DFT results

trigonal SnGaSrH (P3m1), uniaxial [0001] strain of +1.5%; r²SCAN; calculated band gap: 0.75 eV
ScAl2Se3Br2 (P-3m1); r2SCAN+D4; volume: 26.8 Å³/atom
InBi (F-43m); r²SCAN; net moment: 0.00 μB/atom
orthorhombic Al2Sr3Si2 (Immm); r²SCAN; volume: 28.0 Å³/atom; vs measured: volume = 26.64 Å³/atom (diffraction)